hybrid DFT (HSE06) gives Sn2P5O15 (Pc) a sizes of the largest moments within atomic spheres (Sn) of 0.19 μB.
hybrid DFT (HSE06) predicts that SrRuO4 (I41/a) has a sizes of the largest moments within atomic spheres (Ru) of 0.84 μB and a sizes of the largest moments within atomic spheres (O) of 0.17 μB.
hybrid DFT (HSE06) gives monoclinic BiCrO3 a sizes of the largest moments within atomic spheres (Cr) of 2.45 μB. Experiment gives BiCrO3 (C2/c) an ordered moment of 2.55 μB (monoclinic distorted perovskite, powder, for Cr, neutron diffraction).
hybrid DFT (HSE06) predicts that RaLaCo2O5 (C2/m) has a sizes of the largest moments within atomic spheres (Co) of 2.87 μB and a sizes of the largest moments within atomic spheres (O) of 0.19 μB.
hybrid DFT (HSE06) gives Ca2RhN2 (C2/m) a sizes of the largest moments within atomic spheres (Rh) of 0.64 μB and a sizes of the largest moments within atomic spheres (N) of 0.24 μB.
hybrid DFT (HSE06) predicts that CaNbSi2O7 (C2) has a sizes of the largest moments within atomic spheres (Nb) of 0.48 μB.
hybrid DFT (HSE06) predicts that α-AgF2 (Pbca) has a sizes of the largest moments within atomic spheres (Ag) of 0.60 μB. As measured, AgF2 (Pbca) has an ordered moment of 0.66 μB (orthorhombic, for Ag, 4.2 K).
hybrid DFT (HSE06) predicts that Tl2WCl2F4 (C2/m) has a sizes of the largest moments within atomic spheres (W) of 0.88 μB.